{"compound": "trigonal AlYN2", "space_group": "P3m1", "method": "DFT (LDA)", "CBM effective mass [m0]": 0.26}
{"compound": "CuCl", "space_group": "F-43m", "system": "on the lattice of CuBr", "method": "DFT-PBE", "remark": "doubtful: the gap is so narrow that the bands may be inverted", "CBM effective mass [m0]": 0.18, "measured": "unstrained CuCl (F-43m): electron mass = 0.5 m_e (quoted handbook value)"}
{"compound": "CaF2", "space_group": "Fm-3m", "system": "at 2 GPa", "method": "PBE+D3(BJ)", "CBM effective mass [m0]": 0.56}
{"compound": "cubic diamond (C)", "system": "(001) biaxial strain, ε = -0.8%", "method": "revPBE", "CBM effective mass [m0]": 0.40, "measured": "unstrained C (diamond, Fd-3m): electron mass = 0.386 m_e (single crystal, conductivity, time-resolved cyclotron resonance)"}
{"compound": "rhombohedral B6O", "space_group": "R-3m", "system": "(0001) biaxial strain, ε = -2%", "method": "LAK", "CBM effective mass [m0]": 0.32}
{"compound": "In2GaN3", "space_group": "I4/mmm", "method": "DFT-PBEsol", "remark": "doubtful: the gap is so narrow that the bands may be inverted", "CBM effective mass [m0]": 0.09}
{"compound": "ZnO", "space_group": "F-43m", "system": "+2.4% uniaxial strain along [110]", "method": "DFT-PBE", "CBM effective mass [m0]": 0.11, "measured": "unstrained ZnO (wurtzite, P63mc): electron mass = 0.27 m_e"}
{"compound": "cubic ScTl3Cl6", "space_group": "Fm-3m", "method": "DFT-r2SCAN", "CBM effective mass [m0]": 1.09}
{"compound": "hexagonal BiCaLi", "space_group": "P-62m", "method": "DFT-r2SCAN", "CBM effective mass [m0]": 0.24}
{"compound": "AlAs", "method": "DFT (LDA)", "CBM effective mass [m0]": 0.41, "measured": "electron mass = 0.35 m_e (density-of-states, approximate)"}
{"compound": "BaSb2O6", "space_group": "P-31m", "system": "on the lattice of SrSb2O6", "method": "DFT (LDA)", "CBM effective mass [m0]": 0.40}
{"compound": "tetragonal AgSrTeF", "space_group": "P4/nmm", "method": "DFT-PBEsol", "CBM effective mass [m0]": 0.21}
{"compound": "rhombohedral ZnCS3", "space_group": "R-3c", "method": "PBE+D4", "CBM effective mass [m0]": 0.43}
{"compound": "chalcopyrite AgFeSe2", "space_group": "I-42d", "method": "DFT-r2SCAN", "CBM effective mass [m0]": 1.72}
{"compound": "zinc-blende CdSe", "method": "DFT (LDA)", "CBM effective mass [m0]": 0.05, "measured": "CdSe (F-43m): electron mass = 0.119 m_e (film, doped, 10.5 nm, 4.2 K, cyclotron resonance)"}
{"compound": "tetragonal ordered Mg0.5Zn0.5O", "space_group": "P-4m2", "system": "(100) in-plane biaxial strain of +1.6%, no out-of-plane cell relaxation", "method": "DFT-PBEsol", "CBM effective mass [m0]": 0.25}